MgZn3Sb3 [R-3, #148] / r²SCAN / unscreened plasma energy of free electrons: 3.33 eV / least unscreened plasma energy over polarisations: 2.57 eV / lowest plasmon: 13.87 eV / sunlight absorbed by an opaque piece: 57 % / daylight through a 10 nm film: 34 % / width of hyperbolic range: 0.00 eV
TlVBr4 [C2/m] / r²SCAN+U+rVV10 / site moments (V): 1.88 μB
cubic diamond (carbon), C-Sn pair (C(i)–Sn(C)) / HSE06 (remark: Sn_C–C_i(-2) may not be converged; shallow levels aren't counted) / lowest stable charge: -2 e
Hf2TiSe3S3 [P1, #1], at 3 GPa / rVV10 / lowest optical phonon at the zone centre (negative if imaginary): 57.49 cm⁻¹
SrCuF6 [R-3m, #166] / r²SCAN / field gradient Vzz (Sr): -2.05 ×10²¹ V/m² / field gradient's asymmetry (Sr): 0.00 / quadrupole coupling size (Sr): 15.1 MHz / highest NQR line (Sr): 2.52 MHz / field gradient Vzz (Cu): 0.25 ×10²¹ V/m² / field gradient's asymmetry (Cu): 0.00
La10Si8N3 [P-62m] / r²SCAN / electrons per atom (filled shells, La 5d): 1.8 / band centre from the Fermi level (filled shells, La 5d): -2.49 eV / electrons per atom (filled shells, La 4f): 0.2 / band centre from the Fermi level (filled shells, La 4f): -1.93 eV / electrons per atom (filled shells, Si 3p): 2.9 / band centre from the Fermi level (filled shells, Si 3p): -2.42 eV
LuAsO4 (lutetium arsenate) [P4/nbm, #125] / PBEsol (remark: without LO-TO splitting) / highest zone-center phonon: 788 cm-1 [expt.: LuAsO4 (I41/amd): highest zone-centre phonon 905 cm⁻¹ (polarised Raman)]
Ba4LuMn3O12 [R-3m, #166] / r²SCAN+U / electrons per atom (filled shells, Mn 3d): 4.8 / band centre from the Fermi level (filled shells, Mn 3d): -3.54 eV / electrons per atom (filled shells, O 2p): 5.1 / band centre from the Fermi level (filled shells, O 2p): -2.01 eV
Rb2KAu3Bi2 [R-3m], at 2 GPa / MACE-MPA-0 (machine-learned potential) / volume: 31.8 Å³/atom
Sn3(PO4)F3 [R3] / r²SCAN / static dielectric constant: 15.9
Pb5S2Br6 [C2/m, #12], (20-1)-oriented surface / r²SCAN+rVV10 / surface energy: 0.20 J/m2
Ce6WO12 [R-3, #148] / r²SCAN (remark: the magnetic order is undecided) / largest atomic moment: 0.82 μB / magnetisation: 0.24 T / lead of parallel spins over the best other order: 3 meV per magnetic atom